{"compound": "A-La2O3", "system": "under 2.5 GPa pressure", "method": "DFT-PBEsol", "relative volume change [%]": -2.026}
{"compound": "RhIr7", "space_group": "Fm-3m", "method": "DFT-r2SCAN", "cell volume per atom [Å³/atom]": 14.2}
{"compound": "CsK2OI", "space_group": "Cmcm", "method": "r2SCAN+rVV10", "total magnetic moment per atom [μB per atom]": 0.00}
{"compound": "BaPdBiH(01-11) slab", "space_group": "P3m1", "method": "r2SCAN+rVV10", "γ_surf [J/m²]": 0.64}
{"compound": "Cs2LiAgPo2", "space_group": "P-4m2", "method": "r2SCAN+rVV10", "formation energy [eV/atom]": -0.86}
{"compound": "Hg2GeS4", "space_group": "P-42m", "method": "DFT-r2SCAN", "cell volume per atom [Å³/atom]": 24.9}
{"compound": "Cd3O2Cl2", "space_group": "P2_1/c", "method": "DFT-HSE06", "calculated E_g [eV]": 2.68}
{"compound": "AlBPSb", "space_group": "P3m1", "method": "DFT (LDA)", "harmonic mean of the directional hole effective masses [m_0]": 0.295}
{"compound": "Pt", "method": "DFT-PBE", "c44 [GPa]": 63.99, "direction-averaged ω_p [eV]": 8.488, "direction-averaged ρλ [10⁻¹⁶ Ω m²]": 3.587, "Voigt-Reuss-Hill Poisson ratio ν_VRH": 0.398, "v_L (polycrystal) [km s⁻¹]": 3.950, "v_t (polycrystal) [km s⁻¹]": 1.629, "expt.": "C44 = 73.4 GPa (single crystal, 300 K, inelastic X-ray scattering), plasma energy = 6.6 eV (300 K, infrared Drude fit), Poisson's ratio = 0.39 (fcc, 293 K), longitudinal speed of sound = 3.96 km/s (polycrystal, 293 K), transverse speed of sound = 1.67 km/s (polycrystal, 293 K)"}
{"compound": "Pd6SiAs2", "space_group": "P-62m", "method": "PBEsol with the coupling to phonons", "linear specific heat coefficient [mJ/(mol K²)]": 14.73}
{"compound": "NbCuB4", "space_group": "P6/mmm", "method": "DFT-r2SCAN", "formation energy [eV/atom]": -0.18}
{"compound": "scheelite-type KReO4", "method": "DFT-r2SCAN", "remark": "without LO-TO splitting", "highest Γ-point phonon frequency [cm^-1]": 998}